Calculated properties

r²SCAN + spin-orbit coupling gives electrons in Ce(SO4)2·4H2O (Fddd) (remark: The undoped crystal's own electrons and holes change the coefficient by 10 μV/K or more up to 10¹⁸ per cm³ at 600 K and up to 10²⁰ at 900 K, and the second set's often at heavier doping and lower temperature too. Those values, of which some even have their sign reversed, hang on the gap, and on giving electrons and holes the same relaxation time. r2SCAN usually makes a gap too narrow. HSE06 gives these bands a gap of 2.56 eV; The electrons are so heavy that they may hop rather than move in bands, which the calculation assumes) a (PF/τ)_max (300 K) of 0.28 ×10¹⁰ W/(m K² s) and a (PF/τ)_max (600 K) of 0.30 ×10¹⁰ W/(m K² s). DFT (r2SCAN) predicts that tetragonal CrVW$_{4}$ (#123) has an interband ε$_{2}$ at 0.5 eV of 25, an interband ε$_{2}$ at 0.75 eV of 28, an interband ε$_{2}$ at 1 eV of 38, an interband ε$_{2}$ at 1.25 eV of 38, an interband ε$_{2}$ at 1.5 eV of 34 and an interband ε$_{2}$ at 2 eV of 28. r²SCAN+U predicts that monoclinic H$_{6}$MnO$_{6}$Sr$_{2}$ (#14) has a Curie-Weiss temperature θ$_{CW}$ of -5.8 K. r²SCAN, of the electrons alone, at long wavelengths predicts that monoclinic LuO$_{9}$P$_{3}$ (#9) has a Δn of 0.024 and an index of refraction of 1.583. DFT (r2SCAN) predicts that tetragonal GeMgN$_{2}$ (#122) has a clamped-ion permittivity ε$_{∞}$ computed with the r2SCAN functional of 4.71. r²SCAN+rVV10 predicts that Ag(111) in contact with MgTiO$_{3}$(10−14) (remark: this method failed a lab check: a work of adhesion's change between two substrates) has a work of separation W$_{sep}$ of 0.69 J m⁻², a min(W$_{sep}$, 2γ_metal) of 0.69 J m⁻² and a contact angle θ of 116 °. PET-OMat-S (machine-learned potential) predicts that Fe2Pt (C2/m) (at 3 GPa) has a volume per atom of 13 Å³/atom. When RbPrS2 (R-3m) is measured, the volume is 29.44 Å³/atom (293 K, diffraction). r²SCAN+rVV10 predicts that RbPrS2 (R-3m) has a volume per atom of 30 Å³/atom. r²SCAN+rVV10 shifted to the HSE06 gap predicts that Rb2TaSCl5 (I4mm) has a photon energy at which the direct absorption coefficient reaches 1 μm⁻¹ of 3.85 eV, a computed absorption edge offset above E$_{g}$ of 0.55 eV, a photon energy at which the direct absorption coefficient reaches 10 μm⁻¹ of 3.93 eV, a direct-transition absorption coefficient α(589 nm) of 0.00 per μm and an ideal solar cell efficiency η (thickness L = 0.5 μm, direct absorption) of 0.5 %. r²SCAN+rVV10 gives monoclinic In$_{4}$S$_{2}$Se$_{3}$ (#12) a compression modulus of 51 GPa. r²SCAN+rVV10 gives Pm-3m LaZn(111) on P-4m2 CdZnTe2(001) [zincblende (100)], fit 4 a shortest interatomic distance across the interface of 2.46 Å and an interface dipole (ID) of -0.204 eV. r²SCAN+U gives ordered inverse spinel Mg$_{2}$MnO$_{4}$ a band gap pressure coefficient of 24.0 meV/GPa, a computed volumetric deformation potential of the energy gap of -3.98 eV, a computed direct-gap volume deformation potential a$_{V}$ of -3.74 eV, a volume dependence of the magnetic moment, ∂ln m/∂ln V of 0.38 and an incompressibility K of 166 GPa. DFT (r2SCAN) predicts that triclinic CrO$_{8}$Ta$_{2}$Zn$_{2}$ (#2) has a mean combined spin moment of each Cr atom and the polarization it induces of 3.96 μB. DFT (r2SCAN) gives SrB2S4 (I4/m) a number of 2p electrons per boron atom in filled states of 2.3, a number of 3p electrons per sulfur atom in filled states of 4.6 and a band center ε_3p − E$_{VBM}$ of occupied S states of -2.59 eV. DFT (r2SCAN) gives rhombohedral CrKSe$_{2}$ (#166) an electric field gradient V$_{zz}$ at K of -2.56 ×10²¹ V/m², a K quadrupolar asymmetry parameter η$_{Q}$ of 0.00, an absolute value of the nuclear quadrupole coupling constant of potassium of 3.74 MHz, a highest nuclear quadrupole resonance frequency of potassium of 1.87 MHz, an electric field gradient V$_{zz}$ at Cr of 0.89 ×10²¹ V/m² and a Cr quadrupolar asymmetry parameter η$_{Q}$ of 0.00. DFT (r2SCAN) gives monoclinic As$_{4}$Hf$_{3}$Ni$_{3}$Pd (#6) a density of states at the Fermi level with spin-orbit coupling of 0.10 per eV per atom.